First-principles data

| compound | symmetry | system | observed | functional | result |
|---|---|---|---|---|---|
| CrB₂ | R-3m | - | CrB2 (P6/mmm): standard entropy 38.95 J/(mol K) (298 K) | PBEsol, harmonic | edge ratio ν_high/ν_low of the lowest-frequency vibrational band gap calculated with PBEsol (1 if no gap opens) 1; ZPE (PBEsol) 102.2 meV atom⁻¹; vibrational entropy at 298 K (PBEsol) 29.7 J/(mol K) |
| Al₄CoCeSi₂ | P4/mmm | - | - | PBEsol, harmonic | edge ratio ν_high/ν_low of the lowest-frequency vibrational band gap calculated with PBEsol (1 if no gap opens) 1.22; ZPE (PBEsol) 46.6 meV atom⁻¹; vibrational entropy at 298 K (PBEsol) 196.8 J/(mol K); ρc_v (PBEsol, harmonic, 298 K) 2.181 MJ/(m³·K) |
| Al₄CoCe | Pmma | - | - | PBEsol, harmonic | edge ratio ν_high/ν_low of the lowest-frequency vibrational band gap calculated with PBEsol (1 if no gap opens) 1.19; ZPE (PBEsol) 42.1 meV atom⁻¹; vibrational entropy at 298 K (PBEsol) 159.0 J/(mol K) |
| Hf₂CN | R-3m | - | - | PBEsol, harmonic | edge ratio ν_high/ν_low of the lowest-frequency vibrational band gap calculated with PBEsol (1 if no gap opens) 1.99; ZPE (PBEsol) 64.4 meV atom⁻¹; vibrational entropy at 298 K (PBEsol) 83.6 J/(mol K) |
| B2 CoSc | - | - | - | PBEsol, harmonic | edge ratio ν_high/ν_low of the lowest-frequency vibrational band gap calculated with PBEsol (1 if no gap opens) 1; ZPE (PBEsol) 36.3 meV atom⁻¹; vibrational entropy at 298 K (PBEsol) 57.2 J/(mol K) |
| Li5Ni4GaTi2O12 | C2 | - | - | PBEsol, harmonic | edge ratio ν_high/ν_low of the lowest-frequency vibrational band gap calculated with PBEsol (1 if no gap opens) 1; ZPE (PBEsol) 64.9 meV atom⁻¹; vibrational entropy at 298 K (PBEsol) 413 J/(mol K); ρc_v (PBEsol, harmonic, 298 K) 3.77 MJ/(m³·K) |
| CoFe₃Si₄ | P3 | - | - | PBEsol, harmonic | edge ratio ν_high/ν_low of the lowest-frequency vibrational band gap calculated with PBEsol (1 if no gap opens) 1.02; ZPE (PBEsol) 55.7 meV atom⁻¹; vibrational entropy at 298 K (PBEsol) 155.2 J/(mol K) |
| geikielite (TiMgO₃) | - | element: Ti | standard entropy 74.56 J/(mol K) (298.15 K, low-temperature calorimetry) | PBEsol, harmonic | edge ratio ν_high/ν_low of the lowest-frequency vibrational band gap calculated with PBEsol (1 if no gap opens) 1; ZPE (PBEsol) 73.1 meV atom⁻¹; vibrational entropy at 298 K (PBEsol) 76.5 J/(mol K); mean vibration frequency ⟨ω⟩ of titanium atoms with the PBEsol functional 325 cm⁻¹; average force constant of the Ti atoms from DFT-PBEsol 387 N/m; PBEsol rms displacement of Ti along one axis at 0 K 0.0383 Å |
| Au₃K₃Sb₂ | R-3m | - | - | PBEsol, harmonic | edge ratio ν_high/ν_low of the lowest-frequency vibrational band gap calculated with PBEsol (1 if no gap opens) 1; ZPE (PBEsol) 16.6 meV atom⁻¹; vibrational entropy at 298 K (PBEsol) 404.8 J/(mol K) |
| Co5CdIn10 | P2/m | - | - | PBEsol, harmonic | edge ratio ν_high/ν_low of the lowest-frequency vibrational band gap calculated with PBEsol (1 if no gap opens) 1; ZPE (PBEsol) 24.6 meV atom⁻¹; vibrational entropy at 298 K (PBEsol) 640 J/(mol K) |
| Ta₄N₅ | I4/m | - | - | PBEsol, harmonic | edge ratio ν_high/ν_low of the lowest-frequency vibrational band gap calculated with PBEsol (1 if no gap opens) 1.6; ZPE (PBEsol) 69.8 meV atom⁻¹; vibrational entropy at 298 K (PBEsol) 178.2 J/(mol K) |
| FeZn2 | Cmcm | - | - | PBEsol, harmonic | edge ratio ν_high/ν_low of the lowest-frequency vibrational band gap calculated with PBEsol (1 if no gap opens) 1; ZPE (PBEsol) 31.6 meV atom⁻¹; vibrational entropy at 298 K (PBEsol) 96.6 J/(mol K) |
| B1 ThSe | - | - | - | PBEsol, harmonic | edge ratio ν_high/ν_low of the lowest-frequency vibrational band gap calculated with PBEsol (1 if no gap opens) 1.93; ZPE (PBEsol) 24.6 meV atom⁻¹; vibrational entropy at 298 K (PBEsol) 81.0 J/(mol K) |
| Au₂Ba | P6/mmm | element: Ba | - | PBEsol, harmonic | edge ratio ν_high/ν_low of the lowest-frequency vibrational band gap calculated with PBEsol (1 if no gap opens) 1; ZPE (PBEsol) 13.4 meV atom⁻¹; vibrational entropy at 298 K (PBEsol) 162.3 J/(mol K); mean vibration frequency ⟨ω⟩ of barium atoms with the PBEsol functional 79 cm⁻¹; average force constant of the Ba atoms from DFT-PBEsol 53 N/m; PBEsol rms displacement of Ba along one axis at 0 K 0.0415 Å |
| SnGaV₄C₂ | P-6m2 | - | - | PBEsol, harmonic | edge ratio ν_high/ν_low of the lowest-frequency vibrational band gap calculated with PBEsol (1 if no gap opens) 1.73; ZPE (PBEsol) 61.3 meV atom⁻¹; vibrational entropy at 298 K (PBEsol) 169.6 J/(mol K) |
| Ni | P63/mmc | - | Ni (Fm-3m): standard entropy 7.2 cal/(mol K) (298 K, heat capacity integration) | PBEsol, harmonic | edge ratio ν_high/ν_low of the lowest-frequency vibrational band gap calculated with PBEsol (1 if no gap opens) 1; ZPE (PBEsol) 39.4 meV atom⁻¹; vibrational entropy at 298 K (PBEsol) 26.6 J/(mol K) |
| TiCrN₂ | R-3m | - | - | PBEsol, harmonic | edge ratio ν_high/ν_low of the lowest-frequency vibrational band gap calculated with PBEsol (1 if no gap opens) 1.21; ZPE (PBEsol) 70.8 meV atom⁻¹; vibrational entropy at 298 K (PBEsol) 66.0 J/(mol K); ρc_v (PBEsol, harmonic, 298 K) 3.49 MJ/(m³·K) |
| HfZr5N4 | C2/m | - | - | PBEsol, harmonic | edge ratio ν_high/ν_low of the lowest-frequency vibrational band gap calculated with PBEsol (1 if no gap opens) 1.72; ZPE (PBEsol) 56.5 meV atom⁻¹; vibrational entropy at 298 K (PBEsol) 221 J/(mol K) |
| Sr2Zr7O16 | P-1 | - | - | PBEsol, harmonic | edge ratio ν_high/ν_low of the lowest-frequency vibrational band gap calculated with PBEsol (1 if no gap opens) 1.02; ZPE (PBEsol) 64.0 meV atom⁻¹; vibrational entropy at 298 K (PBEsol) 480 J/(mol K) |
| ScTlS₂ | P6₃/mmc | - | - | PBEsol, harmonic | edge ratio ν_high/ν_low of the lowest-frequency vibrational band gap calculated with PBEsol (1 if no gap opens) 1; ZPE (PBEsol) 31.6 meV atom⁻¹; vibrational entropy at 298 K (PBEsol) 145.2 J/(mol K) |
| rock-salt NiO | - | - | standard entropy 38 J/(mol K) (298.15 K, evaluated compilation) | PBEsol, harmonic | edge ratio ν_high/ν_low of the lowest-frequency vibrational band gap calculated with PBEsol (1 if no gap opens) 1; ZPE (PBEsol) 52.2 meV atom⁻¹; vibrational entropy at 298 K (PBEsol) 42.4 J/(mol K); ρc_v (PBEsol, harmonic, 298 K) 4.03 MJ/(m³·K) |
| La2SbTe | R-3m | - | - | PBEsol, harmonic | edge ratio ν_high/ν_low of the lowest-frequency vibrational band gap calculated with PBEsol (1 if no gap opens) 1; ZPE (PBEsol) 19.5 meV atom⁻¹; vibrational entropy at 298 K (PBEsol) 174.8 J/(mol K) |
| Zn₂YPr₂Ca | P4/mmm | element: Ca | - | PBEsol, harmonic | edge ratio ν_high/ν_low of the lowest-frequency vibrational band gap calculated with PBEsol (1 if no gap opens) 1; ZPE (PBEsol) 19.5 meV atom⁻¹; vibrational entropy at 298 K (PBEsol) 265.8 J/(mol K); mean vibration frequency ⟨ω⟩ of calcium atoms with the PBEsol functional 128 cm⁻¹; average force constant of the Ca atoms from DFT-PBEsol 41 N/m; PBEsol rms displacement of Ca along one axis at 0 K 0.0603 Å |
| Pd₂Na₄O | P4/nmm | - | - | PBEsol, harmonic | edge ratio ν_high/ν_low of the lowest-frequency vibrational band gap calculated with PBEsol (1 if no gap opens) 1; ZPE (PBEsol) 32.3 meV atom⁻¹; vibrational entropy at 298 K (PBEsol) 233.8 J/(mol K) |